Computed values

Compound, Space group, Case, Functional, Remark, Result, expt.
InF, Pbcm, -, r2SCAN, -, volumetric mass density 5.58 g/cm3; cohesive energy per atom 3.48 eV atom⁻¹, -
RuO₂, P4₂/mnm, under biaxial strain of -3% in the (001) plane, GFN1-xTB (tight binding), -, ΔE vs. the undeformed cell 18.26 meV per atom; average in-plane stress (tensile positive) -10.30 GPa, -
alpha-NaFeO2-type KBiS₂, -, using the TlBiS₂ cell parameters, HSE06@PBE, -, calculated minimum direct band gap 2.421 eV, "unstrained KBiS2 (alloy, Fm-3m): band gap 1.23 eV (diffuse reflectance)"
LiAs₃O₄Cl₂, P1, -, HSE06, -, calculated minimum direct energy gap 3.85 eV, -
C in Al15Ga21N36, -, -, "HSE06 with charge correction, and PBE+U band edges corrected to HSE06", -, defect energy level relative to the valence band maximum 1.289 eV; emitted photon energy hν 2.36 eV, -
rocksalt MgO, -, -, r2SCAN+D3(BJ), -, volume 9.1 Å^3/atom, volume 9.34 Å³/atom (diffraction)
SiGe, Cm, applied [001]–[010] shear of +1.5%, GFN1-xTB (tight binding), -, ΔE vs. the undeformed cell 0.473 meV per atom; shearing stress 0.437 GPa, -
RbCuH₂, P4/mmm, -, r2SCAN, -, ΔH_f -0.04 eV atom⁻¹, -
clausthalite (PbSe), -, -, PBEsol, doubtful, α_V/3 (300 K) 19.78 10⁻⁶/K; mode-averaged Grüneisen parameter at T = 300 K 2.218, "linear thermal expansion coefficient 19.4 10⁻⁶/K (295 K), Grüneisen parameter 2 (powder, 298 K, thermodynamic)"
RbInSn2F6, Fm-3m, -, r2SCAN+rVV10, -, net magnetization 0.00 Bohr magnetons per atom, -
Na₂BeSiO₄, I-4, -, "r2SCAN, of the electrons alone, at long wavelengths", -, index of refraction (n) 1.591; birefringence Δn 0.014, -
SiO₂, R32, -, r2SCAN, -, ΔH_f -2.96 eV atom⁻¹, "SiO2 (alpha, P3121): formation enthalpy -910.94 kJ/mol (298 K)"
BN, Amm2, -, r2SCAN+D4, -, ΔH_f -1.25 eV atom⁻¹, "BN (phase not stated): formation enthalpy -60.7 kcal/mol (powder, 298 K, combustion calorimetry)"
Ti₆N, C2/m, -, r2SCAN, -, ΔH_f -0.55 eV atom⁻¹, -
Cs₅GdO₄, I-4, -, PBE, -, largest atom-resolved magnetic moment 6.74 μB; saturation magnetisation μ_0M_s 0.27 T; E(lowest non-FM order) − E(FM) 0.0 meV per magnetic atom, -
Cs₅MnO₄, P-1, -, r2SCAN, -, volumetric mass density 4.89 g/cm3; cohesive energy per atom 3.26 eV atom⁻¹, -
MgMoO₄, P2/c, -, r2SCAN+rVV10, -, volumetric mass density 4.22 g/cm3; cohesive energy per atom 5.66 eV atom⁻¹, -
GaAl₂NP₂, P3m1, under biaxial strain of -0.75% in the (0001) plane, PBEsol, -, ΔE vs. the undeformed cell 1.289 meV per atom; average in-plane stress (tensile positive) -1.587 GPa, -
Ir3Pt2B3, P3m1, -, r2SCAN, -, bulk modulus B 274 GPa, -
BaCoO3, Pbcm, -, r2SCAN+U, -, volumetric mass density 5.30 g/cm3; decomposition energy (negative if stable) 124 meV per atom, "BaCoO3 (BaNiO3 type, P63/mmc): density 6.1 g/cm³"
2H-WSeS, -, -, r2SCAN, -, volume 20.3 Å^3/atom, -
Cs₂InPaO₅, Imma, -, HSE06, -, calculated band gap 3.59 eV, -
BaMgSe2, Cmc21, -, "r2SCAN, of the electrons alone, at long wavelengths", -, birefringence Δn 0.062; index of refraction (n) 2.138, -
Cs2TlMnF6, I4/mmm, -, r2SCAN, -, ΔH_f -2.80 eV atom⁻¹, -
PdPtZn₆, P4/mmm, -, r2SCAN, -, ΔH_f -0.41 eV atom⁻¹, -
Cs₂LiScCl₆, Fm-3m, -, "r2SCAN, of the electrons alone, at long wavelengths", -, birefringence Δn 0.000; index of refraction (n) 1.741, -
LiNiO2, C2/m, "species: O2, start: crystal", r2SCAN, the crystal is unstable, reaction energy for O₂ evolution 3.11 eV per molecule, -
cubic AlAs, -, -, PBEsol, -, direction-averaged lattice contribution to the thermal conductivity at 300 K 72.61 W m⁻¹ K⁻¹; direction-averaged lattice contribution to the thermal conductivity at 300 K with every element isotopically pure 72.61 W m⁻¹ K⁻¹, "thermal conductivity 91 W/(m K) (zincblende, 298 K)"
ZrMoN₂, P-6m2, -, SevenNet-l3i5 (machine-learned potential), -, ΔH_f -0.97 eV atom⁻¹, -
Rb₂SnI₂Br₄, I4/m, -, r2SCAN, -, electronic part of the relative permittivity at the r²SCAN level 3.63, -
Sn2Si3C4Ge, R3m, -, LDA, doubtful: it includes the strain energy of another functional's geometry, ΔH_f 0.49 eV atom⁻¹, -
ScAlP2, P-4m2, -, PET-MAD-S 1.6 (machine-learned potential), -, elastic stiffness c44 12.03 GPa; ν_H 0.395; longitudinal wave velocity of the polycrystalline aggregate 6.422 km/s; polycrystalline shear wave velocity 2.677 km/s; elastic Debye temperature θ_D 315.5 K, -